According to HSE06 + SOC, holes in Sc2Ti2O7 (space group C2/m) has a (S²σ/τ)_max at T = 300 K of 25 ×10¹⁰ W/(m K² s), a (S²σ/τ)_max at T = 600 K of 39 ×10¹⁰ W/(m K² s) and a (S²σ/τ)_max at T = 900 K of 43 ×10¹⁰ W/(m K² s).
At the r2SCAN with HSE06 band edges level, Cr replacing Zr in antipolar orthorhombic ZrO$_{2}$ (in the growth that favours it most) shows a formation energy at the VBM for charge state +2 of -0.72 eV, a formation energy at the VBM for charge state 0 of 1.60 eV, a formation energy at the VBM for charge state -1 of 3.74 eV and a formation energy at the VBM for charge state -2 of 8.24 eV.
At the r2SCAN meta-GGA level, HfVW intermetallic (space group Imma) shows a stiffness matrix element C$_{11}$ of 311 GPa, a stiffness matrix element C$_{12}$ of 145 GPa, a stiffness matrix element C$_{13}$ of 166 GPa, a stiffness matrix element C$_{22}$ of 253 GPa, a stiffness matrix element C$_{23}$ of 159 GPa and a stiffness matrix element C$_{33}$ of 257 GPa.
At the rev-vdW-DF2 level, ZrSi$_{2}$Ge (space group I4/mmm) shows an enthalpy of formation of -0.20 eV atom⁻¹.
According to r2SCAN meta-GGA, scandium zirconium tantalum nitride (Sc$_{4}$Zr$_{3}$TaN$_{8}$) (space group R$\bar{3}$m) has a Sc 3d electron count per atom (filled states) of 1.5, a band center ε_3d − E$_{F}$ of occupied Sc states of -4.11 eV, a Zr 4d electron count per atom (filled states) of 2.4, a band center ε_4d − E$_{F}$ of occupied Zr states of -4.46 eV, a Ta 5d electron count per atom (filled states) of 3.1 and a band center ε_5d − E$_{F}$ of occupied Ta states of -4.47 eV.
According to r2SCAN+rVV10, potassium rhodium phosphide (KRhP) (space group P4/nmm) has an imaginary part of the interband dielectric function at 3 eV of 6.6 and an imaginary part of the interband dielectric function at 5 eV of 2.7.
According to r2SCAN meta-GGA, PbGe$_{4}$O$_{9}$ (space group P321) has a V/N of 12.8 Å³/atom. In the lab, it shows a volume of 12.78 Å³/atom (diffraction).
According to r2SCAN+U, calcium titanium oxide (CaTi$_{4}$O$_{8}$) (space group P$\bar{1}$) has a stiffness matrix element C$_{44}$ of 23.9 GPa, a stiffness matrix element C$_{55}$ of 25.7 GPa, a stiffness matrix element C$_{66}$ of 92.8 GPa, a stiffness matrix element C$_{14}$ of -9.2 GPa, a stiffness matrix element C$_{15}$ of -1.3 GPa and a stiffness matrix element C$_{16}$ of 13.5 GPa.